Computed values

Task: estimate the r²SCAN result for Ca2AlGe3 (Pnma).
Answer: average atomic basin volume of calcium from Bader analysis 14.4 Å3, average atomic basin volume of aluminum from Bader analysis 10.5 Å3 and average atomic basin volume of germanium from Bader analysis 32.6 Å3

Q: What does r²SCAN give for Li4Sr3Si2N6 (C2/m)?
A: The volume per atom is 12 Å³ per atom.

Task: estimate the r²SCAN shifted to the HSE06 gap result for Li3N (lithium nitride) (P6/mmm).
Answer: computed blueshift of the absorption onset from the bandgap 0.25 eV, direct absorption onset at α = 10 μm⁻¹ 2.85 eV, direct optical absorption coefficient α at λ = 589 nm 0.00 per μm and maximum theoretical PV efficiency for a 0.5-micrometer-thick absorber (direct absorption only) 14.9 %

Q: What does r²SCAN+rVV10 give for P63/mmc Sm(0001) on Pnma Ir3Si4(100)?
A: The ideal work of separation is 3.65 J m⁻², the shortest interatomic distance across the interface is 2.79 Å and the Φ(film) − Φ(substrate) is -1.29 eV.

Task: estimate the r²SCAN result for LaSc3Fe (Pm-3m).
Answer: unscreened free-carrier plasma energy ħω_p 2.86 eV, lowest plasmon energy 12.19 eV, percentage of solar radiation absorbed by an opaque slab 44 %, light transmittance τv of a 10 nm layer 19 % and average interband ε₂ between 800 and 2500 nm 25

Q: What does MS-B86bl give for HfSnS4 (Pnc2)?
A: The computed E_gap is 0.3 eV.

Q: What does HSE give for C10H17NO3 (P2_1)?
A: The computed E_gap is 6.4 eV.

Q: What does r²SCAN give for the (111) surface of VSi2 (vanadium disilicide) (Ccce)?
A: The E_surf is 2.2 J m⁻².

Q: What does r²SCAN with HSE06 band edges give for an O interstitial in TiSnO4 (Cm) (in the growth that favours it most) (remark: further charges may be stable)?
A: The E_form (EF at midgap) is 3.34 eV.

Q: What does r²SCAN give for FeNi2Rh5 (I4/mmm)?
A: The ħω_p is 5.11 eV, the r.m.s. Fermi speed is 3.67 ×10⁵ m/s, the ρλ is 7.82 ×10⁻¹⁶ Ω m², the minimum unscreened plasma frequency is 4.75 eV, the largest intraband plasma frequency is 5.29 eV and the electrical resistivity times electron mean free path (ρ·λ) for transport along the best axis is 7.37 ×10⁻¹⁶ Ω m².

Q: What does HSE give for BeCd4S2Te3 (R3m)?
A: The computed minimum vertical band gap is 0.983 eV.

Task: estimate the r²SCAN+rVV10 with HSE06 band edges result for Cl on Se's site in AsSe2 (C2) (site 4c at 0.17 0.79 0.85).
Answer: E_ZPL (hole capture, initial charge 0) 0.97 eV, Franck–Condon relaxation energy on hole trapping by the 0 charge state 0.66 eV, average vibrational quantum for hole capture by a center of charge 0 11 meV, lower limit on the Huang–Rhys factor for hole capture by a center of charge 0 59.3 and classical activation barrier to radiationless hole capture at a centre of charge 0 0.04 eV

Task: estimate the r²SCAN+rVV10 result for amorphous Si95N5 (mass density 2.297 g cm⁻³) (remark: a learned potential made the glass).
Answer: amorphous limit of thermal conductivity (Cahill–Pohl) at 300 K 1.1 W/m·K, glass-limit thermal conductivity from Cahill's formula for T ≫ ΘD 1.3 W/m·K, speed of sound (longitudinal) 7.77 km/s and vT 4.56 km/s

Q: What does HSE06 + SOC give for n-type carriers in CuZn3InS5 (P1)?
A: The Seebeck coefficient at 600 K and a carrier concentration of 1e+18 cm⁻³ is -382 μV K⁻¹, the Seebeck coefficient at 600 K and a carrier concentration of 1e+19 cm⁻³ is -195 μV K⁻¹ and the Seebeck coefficient at 600 K and a carrier concentration of 1e+20 cm⁻³ is -63 μV K⁻¹.

Q: What does MACE-MPA-0+D3(BJ) (machine-learned potential) give for SrLu2HfO6 (R-3)?
A: The single-crystal elastic constant C44 is 53.78 GPa, the νH is 0.282, the polycrystalline longitudinal sound velocity is 5.159 km/s, the shear sound speed (polycrystalline) is 2.842 km/s and the elastic-constant Debye temperature TD is 383.8 K.

Q: What does r²SCAN + SOC give for Ni2RhCu (P4/mmm)?
A: The total spin magnetisation (μ₀M_spin) is 0.56 T.

Task: estimate the MACE-MPA-0 (machine-learned potential) result for ordered TiMnCoSn0.25Ge0.75 (P-43m).
Answer: shear sound speed (polycrystalline) 3.285 km/s and elastic-constant Debye temperature TD 463.7 K

Q: What does r²SCAN+rVV10 give for RbTlSn2Br6 (C2/c)?
A: The mean Bader effective charge QB of Rb is 0.86 e, the mean Bader effective charge QB of Tl is 0.70 e, the mean Bader effective charge QB of Sn is 1.12 e and the mean Bader effective charge QB of Br is -0.63 e.

Q: What does r²SCAN give for TiTa2Nb (Fm-3m)?
A: The Ti 3d projected DOS at the Fermi level (states/eV per Ti atom) is 1.51, the Ta 5d projected DOS at the Fermi level (states/eV per Ta atom) is 1.14 and the Nb 4d projected DOS at the Fermi level (states/eV per Nb atom) is 0.96.

Q: What does r²SCAN+U give for MnSnO4 (I-4m2) (at 300 K)?
A: The Λ_median of heat-carrying phonons is 38 nm, the thermal-conductivity-weighted median phonon group velocity is 3.3 km/s and the median heat-carrier lifetime is 9.7 ps.

Q: What does r²SCAN give for CaIrPd (Imma)?
A: The EFG Vzz (Ca) is -0.74 ×10²¹ V/m², the EFG asymmetry parameter η at the Ca site is 0.26, the magnitude of CQ(Ca) is 0.725 MHz, the frequency of the uppermost Ca NQR line is 0.154 MHz, the EFG Vzz (Pd) is -11.2 ×10²¹ V/m² and the EFG asymmetry parameter η at the Pd site is 0.38.

Q: What does GGA-PBEsol give for AlB2 (aluminum diboride) (P6/mmm)?
A: The volume per atom is 8 Å³ per atom.

Task: estimate the r²SCAN result for Y10NiAl3 (P6_3/mmc).
Answer: local magnetic moment on Ni -0.03 Bohr magnetons and local magnetic moment on Al 0.03 Bohr magnetons

Q: What does r²SCAN give for LiBaF3 (lithium barium fluoride) (Pm-3m)?
A: The 11 component of the elastic stiffness tensor in Voigt notation is 141 GPa, the 12 component of the elastic stiffness tensor in Voigt notation is 49.8 GPa and the 44 component of the elastic stiffness tensor in Voigt notation is 51.9 GPa.
Experimentally, it has a C11 of 130 GPa, a C12 of 46.5 GPa and a C44 of 48.7 GPa.

Task: estimate the r²SCAN result for V12Pt3Al (Pmmm).
Answer: mean Bader effective charge QB of V 0.60 e, mean Bader effective charge QB of Pt -2.31 e and mean Bader effective charge QB of Al -0.25 e

Task: estimate the r²SCAN+rVV10 result for the thallium(0001)–zinc blende-structured silicon carbide (110) interface (remark: this method failed its lab check).
Answer: ideal work of separation 1.24 J m⁻², interfacial work of adhesion (bounded above by 2γ of the metal) 0.94 J m⁻² and contact angle θ 0 °

Task: estimate the r²SCAN result for ScAg2Au8 (C2/m).
Answer: volume-normalised absorption cross-section of a small spherical particle in water over 400–700 nm 20 μm²/μm³ and volume-normalised absorption cross-section of a small spherical particle in water over 700–1350 nm 3.5 μm²/μm³

Task: estimate the r²SCAN+rVV10 result for Ba3ScP3 (P2_1/c).
Answer: 44 component of the elastic stiffness tensor in Voigt notation 19.6 GPa, 55 component of the elastic stiffness tensor in Voigt notation 11.9 GPa, 66 component of the elastic stiffness tensor in Voigt notation 14.1 GPa, 15 component of the elastic stiffness tensor in Voigt notation -8.4 GPa, 25 component of the elastic stiffness tensor in Voigt notation -0.4 GPa and 35 component of the elastic stiffness tensor in Voigt notation 1.5 GPa

Q: What does HSE give for Ag(O2)F (P2_1)?
A: The computed minimum vertical gap between the valence and conduction bands is 1.85 eV.

Task: estimate the r²SCAN result for Ni2Ta9Se6 (P-62m).
Answer: volume-normalised absorption cross-section of a small spherical particle in water over 400–700 nm 13 μm²/μm³ and volume-normalised absorption cross-section of a small spherical particle in water over 700–1350 nm 4.7 μm²/μm³

Q: What does r²SCAN give for a Sr2NbO3N(001) slab (Cmcm) (half a plane of ON termination above Sr2NbO2, from the bulk band edges)?
A: The surface ionisation energy is 4.9 eV.

Task: estimate the r²SCAN result for Sr2Pd3Sn2 (C2/m).
Answer: real permittivity ε′ at 633 nm -2.8 and dielectric loss factor ε″ at 633 nm wavelength 13